First-principles data

1. trigonal Cd3Pm2F12 [P-3]: r2SCAN+rVV10 (remark: 4f moments left out) magnetic moment 0.0 μ_B/atom
2. monoclinic VZr2Se4 [C2/m]: DFT-r2SCAN K_0 70 GPa
3. monoclinic Li3SbO4 [P2/c], C_O center, site 4g at 0.28 0.4 0.51: DFT-HSE06 (remark: further charges may be stable) (-2/-1) defect level above the top of the valence band 4.15 eV, (-2/-1) defect level below the bottom of the conduction band 1.00 eV
4. ZnAl2SnN4 [I-4]: MACE-MPA-0+D3(BJ) (machine-learned potential) mean atomic volume 12 A^3/atom
5. trigonal BaCs4P6O18 [P31c]: DFT-r2SCAN mean atomic volume 18 A^3/atom; vs expt.: volume = 18.15 Å³/atom (diffraction)
6. Ni: DFT-r2SCAN reflectivity for light of wavelength 450 nm 71 %, reflectivity for light of wavelength 550 nm 69 %, reflectivity for light of wavelength 633 nm 68 %, reflectivity for light of wavelength 650 nm 69 %
7. Mn2VSe4 [C2/m]: DFT-HSE06 calculated single-spin-channel band gap 1.63 eV
8. monoclinic BeCdTe2 [Cm], electrons as charge carriers: HSE06 + spin-orbit coupling maximum S²σ/τ at 300 K 17 ×10¹⁰ W/(m K² s), maximum S²σ/τ at 600 K 53 ×10¹⁰ W/(m K² s), maximum S²σ/τ at 900 K 93 ×10¹⁰ W/(m K² s)
9. trigonal Al2InNP2 [P3m1], at 4 GPa: PBE0 calculated E_g (direct) 1.659 eV
10. WPt3 [P4/mmm]: PBEsol+SOC near-Fermi-level density of states (DOS, window half-width ≈ 0.2 eV) 0.780 states/eV per atom
11. breyite (CaSiO3), (011)-oriented surface, O-terminated, with CaO2 beneath: DFT-r2SCAN E_surf 0.8 J/m^2
12. orthorhombic Al4PdIrSr2 [Amm2]: DFT-r2SCAN mean atomic volume 22 A^3/atom
13. tetragonal BiCaO2I [I4mm]: r2SCAN+rVV10 magnetic moment 0.0 μ_B/atom
14. hexagonal NiCeGe [P6_3/mmc]: DFT-r2SCAN E above hull 0.0 meV per atom, cohesive energy 4.92 eV/atom, ρ 7.80 g/cm3
15. hexagonal Co3Si [P6_3/mmc]: DFT-r2SCAN Bader volume averaged over Co sites 10.4 Å³, Bader volume averaged over Si sites 11.2 Å³
16. rhombohedral SnMn2CaO6 [R3]: derived from the RPA on the spins' coupling (on r2SCAN+U's orbitals) E_FM − E_AFM for the lowest antiparallel configuration (RPA) 19 meV per magnetic atom
17. tetragonal Bi2Cu2O2SSe [P4mm]: r2SCAN+D3(BJ) (remark: doubtful) lowest ω_opt(Γ) (< 0 if imaginary) 48.52 1/cm
18. tetragonal Sr2LiNSe [P4/mmm]: DFT-HSE06 calculated electronic band gap 1.1 eV
19. Ta5Mn [P4/mmm]: DFT-r2SCAN bare intraband plasma frequency ħω_p 6.44 eV, minimum unscreened plasma energy over polarizations 4.30 eV, position of the lowest plasmon resonance 21.84 eV, localized surface plasmon resonance quality factor −ε_1/ε_2 at 633 nm 0.07, solar absorptance of an opaque sample 36 %, T_vis of a 10 nm film 21 %
20. BaNdCuO2(BO3) [P4bm], at 300 K: DFT-r2SCAN median phonon group velocity (heat-carrying modes, minimum-κ direction) 2.2 km/s, median phonon scattering time for heat-carrying modes in the direction of poorest heat conduction 11 ps
21. monoclinic CoLa4Cl5 [C2/m]: r2SCAN+rVV10 n-type DOS effective mass 1.3 m0, N_C (300 K) 3.7e+19 per cm³, energy separation between the two lowest conduction bands 0.45 eV, hole effective mass 2.2 m0, effective hole mass for density of states calculations 3.9 m0, N_V (300 K) 2e+20 per cm³
22. orthorhombic Ti2ScN [Cmmm]: DFT-r2SCAN K_0 126 GPa
23. VTe2 [C2/m]: r2SCAN+rVV10 elastic constant C46 6.3 GPa
24. Pd2Cu [I4/mmm]: DFT-r2SCAN ΔH_f -0.1 eV/atom